formula	symmetry	case	theory	result	lab value
BIBO (BIBO)	-	-	r2SCAN, of the electrons alone, at long wavelengths	index of refraction (n) 1.820; linear birefringence 0.166	refractive index 1.9518 (at 589 nm, greatest principal value)
shandite-type Ni3Sn2S2	R-3m	-2.4% uniaxial strain along [0001]	DFT (LDA)	volume 15.2 Å³/atom	unstrained Ni3Sn2S2 (R-3m): volume 16.19 Å³/atom (diffraction)
NaBiCl4	P-1	-	DFT-r2SCAN	ε_∞ 3.75	-
wurtzite beryllium telluride	P6_3mc, no. 186	-	PBE+D3(BJ)	volume 21.8 Å³/atom	-